{"compound": "tetragonal Sr2RuRh3Si4", "space_group": "#115", "method": "r2SCAN", "energy above hull [meV/atom]": 0.0, "cohesive energy [eV/atom]": 5.42, "states at Fermi level [per eV per atom]": 0.30, "unenhanced Sommerfeld coefficient [mJ/(mol K²)]": 7.1, "density [g/cm³]": 6.41}
{"compound": "MoAlB MAB phase", "method": "PBEsol+DMFT", "electronic heat capacity coefficient γ [mJ/(mol K²)]": 1.950, "observed": "Sommerfeld coefficient 1.941 mJ/(mol K²) (from the low-temperature heat capacity, on a polycrystal)"}
{"compound": "cubic LiAuSb", "space_group": "#216", "method": "r2SCAN", "energy above hull [meV/atom]": 157, "cohesive energy [eV/atom]": 2.86, "states at Fermi level [per eV per atom]": 0.40, "unenhanced Sommerfeld coefficient [mJ/(mol K²)]": 2.82, "density [g/cm³]": 8.35, "formation energy with spin-orbit coupling [eV/atom]": -0.350}
{"compound": "monoclinic AgAuTeS3", "space_group": "#11", "method": "r2SCAN", "vibrational entropy (50 K) [J/(mol K)]": 38.4, "vibrational entropy (100 K) [J/(mol K)]": 88.8, "vibrational entropy (200 K) [J/(mol K)]": 165.6, "vibrational entropy (298 K) [J/(mol K)]": 219.0, "vibrational entropy (600 K) [J/(mol K)]": 319.2, "vibrational entropy (1000 K) [J/(mol K)]": 394.8}
{"compound": "Y5Te3", "space_group": "P63/mcm", "method": "r²SCAN+rVV10", "energy above hull [meV/atom]": 95, "cohesive energy [eV/atom]": 4.76, "states at Fermi level [per eV per atom]": 0.51, "unenhanced Sommerfeld coefficient [mJ/(mol K²)]": 9.68, "density [g/cm³]": 6.38, "formation energy with spin-orbit coupling [eV/atom]": -1.100}
{"compound": "HfFeSb", "space_group": "F-43m", "method": "r2SCAN", "energy above hull [meV/atom]": 82, "cohesive energy [eV/atom]": 4.86, "states at Fermi level [per eV per atom]": 0.39, "unenhanced Sommerfeld coefficient [mJ/(mol K²)]": 2.76, "density [g/cm³]": 10.3, "formation energy with spin-orbit coupling [eV/atom]": -0.331}
{"compound": "orthorhombic Cu2TiSn", "space_group": "#59", "method": "r2SCAN", "energy above hull [meV/atom]": 104, "cohesive energy [eV/atom]": 4.01, "states at Fermi level [per eV per atom]": 0.60, "unenhanced Sommerfeld coefficient [mJ/(mol K²)]": 5.68, "density [g/cm³]": 7.77, "formation energy with spin-orbit coupling [eV/atom]": -0.080}
{"compound": "hexagonal Mn3SbTe3", "space_group": "#176", "method": "r²SCAN+rVV10", "isochoric heat capacity (50 K) [J/(mol K)]": 80.5, "isochoric heat capacity (100 K) [J/(mol K)]": 135.1, "isochoric heat capacity (200 K) [J/(mol K)]": 162.4, "isochoric heat capacity (298 K) [J/(mol K)]": 168.7, "isochoric heat capacity (600 K) [J/(mol K)]": 172.9, "isochoric heat capacity (1000 K) [J/(mol K)]": 174.3}
{"compound": "tetragonal MgRhN", "space_group": "#123", "method": "PBEsol+DMFT", "electronic heat capacity coefficient γ [mJ/(mol K²)]": 5.445}
{"compound": "triclinic ordered Ga1.75Al0.25O3", "space_group": "#2", "method": "r2SCAN", "isochoric heat capacity (50 K) [J/(mol K)]": 8.5, "isochoric heat capacity (100 K) [J/(mol K)]": 31.0, "isochoric heat capacity (200 K) [J/(mol K)]": 68.0, "isochoric heat capacity (298 K) [J/(mol K)]": 89.5, "isochoric heat capacity (600 K) [J/(mol K)]": 113.5, "isochoric heat capacity (1000 K) [J/(mol K)]": 120.5}
{"compound": "monoclinic Sr23SiO24", "space_group": "#6", "method": "r²SCAN, harmonic, at constant volume", "harmonic heat capacity at 298 K by r2SCAN [J/(mol K)]": 1066}
{"compound": "NbRhIrPt", "space_group": "Pmmm", "method": "r2SCAN", "energy above hull [meV/atom]": 30, "cohesive energy [eV/atom]": 6.81, "states at Fermi level [per eV per atom]": 0.64, "unenhanced Sommerfeld coefficient [mJ/(mol K²)]": 6.04, "density [g/cm³]": 16.2, "formation energy with spin-orbit coupling [eV/atom]": -0.639}
{"compound": "SrCaPtZn", "space_group": "Amm2", "method": "r2SCAN", "energy above hull [meV/atom]": 23, "cohesive energy [eV/atom]": 3.41, "states at Fermi level [per eV per atom]": 0.56, "unenhanced Sommerfeld coefficient [mJ/(mol K²)]": 5.24, "density [g/cm³]": 6.08, "formation energy with spin-orbit coupling [eV/atom]": -0.627}
{"compound": "hexagonal HfMoB4", "space_group": "#191", "method": "PET-OMAD-S (machine-learned potential)", "entropy at 298.15 K [J/(mol K)]": 92.64}
{"compound": "cubic Pd2AlSn3", "space_group": "#224", "method": "r2SCAN", "mean linear thermal expansion coefficient at 300 K [10⁻⁶/K]": 14.13, "mean Grüneisen parameter at 300 K": 2.162, "heat capacity at constant pressure at 300 K [J/(mol K)]": 149.76, "entropy at 298.15 K [J/(mol K)]": 236.40}
{"compound": "hexagonal FeB4", "space_group": "#194", "system": "(10-10) surface, 7.4 Å thick layer", "method": "PBEsol+DMFT", "electronic heat capacity coefficient γ [mJ/(mol K²)]": 12.565}
{"compound": "tetragonal Co2Si3P", "space_group": "#115", "method": "r2SCAN", "energy above hull [meV/atom]": 64, "cohesive energy [eV/atom]": 4.84, "states at Fermi level [per eV per atom]": 0.25, "unenhanced Sommerfeld coefficient [mJ/(mol K²)]": 3.54, "density [g/cm³]": 5.21}
{"compound": "tetragonal BaPdSi3", "space_group": "#107", "method": "r2SCAN", "energy above hull [meV/atom]": 28, "cohesive energy [eV/atom]": 4.53, "states at Fermi level [per eV per atom]": 0.35, "unenhanced Sommerfeld coefficient [mJ/(mol K²)]": 4.10, "density [g/cm³]": 5.46}
{"compound": "monoclinic Cu2AlTe3", "space_group": "#9", "method": "r²SCAN+rVV10", "energy above hull [meV/atom]": 6, "cohesive energy [eV/atom]": 3.54, "states at Fermi level [per eV per atom]": 0.43, "unenhanced Sommerfeld coefficient [mJ/(mol K²)]": 6.06, "density [g/cm³]": 5.67, "formation energy with spin-orbit coupling [eV/atom]": -0.276}
{"compound": "monoclinic AgGeSiP3", "space_group": "#8", "method": "r2SCAN", "energy above hull [meV/atom]": 22, "cohesive energy [eV/atom]": 3.68, "states at Fermi level [per eV per atom]": 0.04, "unenhanced Sommerfeld coefficient [mJ/(mol K²)]": 0.54, "density [g/cm³]": 4.15}
{"compound": "tetragonal Y4ScAl5", "space_group": "#123", "method": "r2SCAN", "energy above hull [meV/atom]": 43, "cohesive energy [eV/atom]": 4.29, "states at Fermi level [per eV per atom]": 0.34, "unenhanced Sommerfeld coefficient [mJ/(mol K²)]": 8.0, "density [g/cm³]": 3.95}
{"compound": "hexagonal BaRh3B2", "space_group": "#191", "system": "(0001)-plane biaxial strain: -1%", "method": "PBEsol+DMFT", "electronic heat capacity coefficient γ [mJ/(mol K²)]": 4.710}
{"compound": "tetragonal ScAg2", "space_group": "#139", "method": "r2SCAN", "isochoric heat capacity (50 K) [J/(mol K)]": 29.4, "isochoric heat capacity (100 K) [J/(mol K)]": 54.3, "isochoric heat capacity (200 K) [J/(mol K)]": 68.4, "isochoric heat capacity (298 K) [J/(mol K)]": 71.7, "isochoric heat capacity (600 K) [J/(mol K)]": 74.1, "isochoric heat capacity (1000 K) [J/(mol K)]": 74.7}
{"compound": "Y2CoNiSe6", "space_group": "R-3", "method": "PBEsol+DMFT", "electronic heat capacity coefficient γ [mJ/(mol K²)]": 21.15}
{"compound": "SrRh", "space_group": "Cmcm", "method": "r2SCAN", "energy above hull [meV/atom]": 3, "cohesive energy [eV/atom]": 3.86, "states at Fermi level [per eV per atom]": 0.57, "unenhanced Sommerfeld coefficient [mJ/(mol K²)]": 2.70, "density [g/cm³]": 5.73}
{"compound": "Cu3Sn in which Pd and Al respectively replace 6 of 30 Cu and 2 of 10 Sn atoms", "method": "r2SCAN", "volume change on forming from the elements [%]": -8.64, "heat of formation [eV/atom]": -0.167, "energy above competing phases [eV/atom]": 0.053}
{"compound": "Sc5ZrGa6", "space_group": "Cmmm", "method": "r2SCAN", "energy above hull [meV/atom]": 92, "cohesive energy [eV/atom]": 4.17, "states at Fermi level [per eV per atom]": 0.52, "unenhanced Sommerfeld coefficient [mJ/(mol K²)]": 14.6, "density [g/cm³]": 5.44}
{"compound": "Na6BeS4", "space_group": "P63mc", "method": "r2SCAN", "isochoric heat capacity (50 K) [J/(mol K)]": 55, "isochoric heat capacity (100 K) [J/(mol K)]": 150, "isochoric heat capacity (200 K) [J/(mol K)]": 227, "isochoric heat capacity (298 K) [J/(mol K)]": 250, "isochoric heat capacity (600 K) [J/(mol K)]": 268, "isochoric heat capacity (1000 K) [J/(mol K)]": 272}
{"compound": "tetragonal LaCu2Sn2", "space_group": "#139", "method": "r2SCAN", "energy above hull [meV/atom]": 19, "cohesive energy [eV/atom]": 4.13, "states at Fermi level [per eV per atom]": 0.30, "unenhanced Sommerfeld coefficient [mJ/(mol K²)]": 3.50, "density [g/cm³]": 7.69, "formation energy with spin-orbit coupling [eV/atom]": -0.483}
{"compound": "monoclinic Y3Ag4In2", "space_group": "#12", "method": "r2SCAN", "energy above hull [meV/atom]": 41, "cohesive energy [eV/atom]": 3.59, "states at Fermi level [per eV per atom]": 0.55, "unenhanced Sommerfeld coefficient [mJ/(mol K²)]": 11.70, "density [g/cm³]": 7.42}
{"compound": "B2 ScMg", "method": "r2SCAN", "energy above hull [meV/atom]": 0.0, "cohesive energy [eV/atom]": 2.91, "states at Fermi level [per eV per atom]": 1.01, "unenhanced Sommerfeld coefficient [mJ/(mol K²)]": 4.78, "density [g/cm³]": 2.47}
{"compound": "Hf3Ga", "space_group": "Pm-3m", "method": "r2SCAN", "energy above hull [meV/atom]": 92, "cohesive energy [eV/atom]": 5.74, "states at Fermi level [per eV per atom]": 0.73, "unenhanced Sommerfeld coefficient [mJ/(mol K²)]": 6.84, "density [g/cm³]": 12.71, "formation energy with spin-orbit coupling [eV/atom]": -0.253}